Within GGA-PBEsol, RbYOTe [Pmm2] is found to have a shear modulus (Hill average) of 9.30 GPa and a Young's modulus (Hill average) of 25.21 GPa. Within GGA-PBE, Zn3STe2 [I-4m2] is found to have a lowest optical phonon at the zone centre (negative if imaginary) of 42.72 cm⁻¹. Co2(CN2)3 [R-3c] was studied in r2SCAN meta-GGA, where its formation energy equals 0.16 eV/atom. Ga [Cmce] was studied in revPBE, where its density of states within about 0.2 eV of the Fermi level equals 0.204 states/eV per atom. Within VASP (PBEsol, Makov-Payne), threefold vacancy beside Ge and Sc in ZrO2 at Δμ(O) = −3.9 eV is found to have an optical depth of the first electron of 2.59 eV, a correlation energy U of -0.563 eV and a binding energy of 1.37 eV. As measured, unstrained AlSb (F-43m) has a hole mass of 0.4 m_e (mean value). Within PBE+D3(BJ), aluminium antimonide (AlSb) [F-43m] (uniaxially strained by +2.25% along [111]) is found to have a hole mass (harmonic mean over directions) of 0.178 m_e. Within GGA-PBE, the (11-20) surface of Nb3W2Mo [P3m1] (6.8 Å film) is found to have a work function of 4.59 eV. Li2EuGeSe4 [I-42m] was studied in r2SCAN meta-GGA, where its formation energy equals -1.28 eV/atom. Li2H2SbCl [Pm] was studied in vdW-DF, where its theoretical band gap equals 0.48 eV. Experiment gives LiTaO3 (R3c) a band gap of 4.7 eV. Within GGA-PBEsol, ferroelectric lithium metatantalate [R3c] is found to have a theoretical widest gap near the Fermi level of 3.772 eV and a theoretical gap between filled and empty levels of 3.772 eV. Within r2SCAN meta-GGA, TiCuH [P4/nmm] is found to have a largest atomic moment of 0.32 μB, a magnetisation of 0.00 T, a size of the spin polarisation at Fermi level of 0.0 % and a lead of parallel spins over the best other order of -7 meV per magnetic atom. In the lab, CaCO3 (trigonal (marble), R-3c) shows a density of 2.71 g/cm³. calcium carbonate (CaCO3) [P3221] was studied in HSE06 hybrid DFT, where its theoretical least direct gap equals 7.51 eV and its density equals 2.73 g/cm³. Within a test of r2SCAN's magnetic order (no splitting calculated), SrGeOsO5 [C2/c] is found to have a mean altermagnetic splitting in HSE06 of 0.000 eV. Within r2SCAN meta-GGA, Ca2Pd2Ag [Immm] is found to have a resistivity at 300 K of a square wire 8 nm wide in r2SCAN of 22.3 μΩ cm. NaLiAg2Te2 [Pmc21] was studied in r2SCAN+rVV10, where its density equals 5.88 g/cm³ and its cohesive energy equals 2.95 eV/atom. L21 DyAg2In was studied in r2SCAN meta-GGA, where its energy given off on taking up O2 equals 11.09 eV per molecule and its mass that the first step takes up as O2 equals 3.2 %. In the lab, Fe2MoO4 (inverse spinel, Fd-3m) shows a saturation moment per atom of 0.0257 μB (0 K). Within r2SCAN+U, molybdenum ferrite (Fe2MoO4) [Imma] is found to have a largest atomic moment of 3.47 μB, a magnetisation of 0.00 T and a lead of parallel spins over the best other order of -84 meV per magnetic atom. Within r2SCAN+U, SrCoO2 [P3121] is found to have a density of 4.87 g/cm³ and an energy above competing phases of 41 meV/atom. Mg4CdHgO6 [P2/m] was studied in DFT-LDA (remark: doubtful), where its hole mass (harmonic mean over directions) equals 1.042 m_e. Within GGA-PBE, rock-salt LaTe [Fm-3m] is found to have a density of states within about 0.2 eV of the Fermi level of 0.696 states/eV per atom and a mean Fermi velocity of 6.340 10⁵ m/s. Within HSE06@PBE, HgCd2S3 [P3m1] (with the lattice vectors of HgZn2S3) is found to have a theoretical band gap of 1.65 eV. K2ZnSiTe4 [C2] was studied in r2SCAN meta-GGA, where its volume equals 36.2 Å³/atom. Cs2Ti2O5 [C2/m] (temperature: 300) was studied in self-consistent phonons (a learned potential corrected by r2SCAN, on DFT's structure as the potential relaxed it when warm), where its lowest static frequency in the superlattice at 300 K by SCPH in a potential corrected to r2SCAN equals 31 cm⁻¹, its static frequency of the softest mode that doubles the cell at 300 K by SCPH in a potential corrected to r2SCAN equals 36 cm⁻¹, its static frequency of the lowest optical mode at Γ at 300 K by SCPH in a potential corrected to r2SCAN equals 47 cm⁻¹, its anharmonicity σ at 300 K by SCPH in a potential corrected to r2SCAN equals 0.21, its volume at 300 K by SCPH in a potential corrected to r2SCAN equals 18.22 Å³ per atom and its vibrational free energy at 300 K by SCPH in a potential corrected to r2SCAN equals 17.4 meV per atom. Within G0W0 from r2SCAN, antimony chloride oxide (SbOCl) [P21/m] (start: r²SCAN) is found to have a least direct gap by G0W0 from r2SCAN of 4.03 eV and an excess of the least direct gap over the band gap by G0W0 from r2SCAN of 0.03 eV. Within revPBE+D3(BJ), NaAg2 [Fd-3m] is found to have a lowest optical phonon at the zone centre (negative if imaginary) of 49.94 cm⁻¹. PbFI [P4/nmm] was studied in HSE06 hybrid DFT, where its theoretical smallest direct gap equals 2.765 eV. Within HSE06 hybrid DFT, cubic potassium metaaluminate is found to have a theoretical least direct gap of 4.56 eV. In the lab, SnO2 (P42/mnm) shows a band gap of 3.6 eV (300 K, optical). Within HSE06 hybrid DFT, rutile tin(IV) oxide (initially in the rutile phase) is found to have a theoretical smallest direct gap of 2.359 eV. Within r2SCAN+U, RbCuCoF7 [P21] is found to have a density of 4.18 g/cm³ and an energy above competing phases of 7 meV/atom. As measured, unstrained Ag (Fm-3m) has a band gap of 0 eV (a metal, no gap). Within r2SCAN meta-GGA, metallic silver (Ag) [Fm-3m] (under +1.5% shear between [110] and [001]) is found to have a theoretical band gap of 0.00 eV. Within GGA-PBE, Ca2MnRuGe2 [P4/nmm] is found to have a magnetisation μ0M in PBE of 0.00 T. trisodium thioantimonite (Na3SbS3) [P213] was studied in strained cells' levels (r2SCAN, without spin-orbit coupling), where its holes' deformation potential equals 0.6 eV.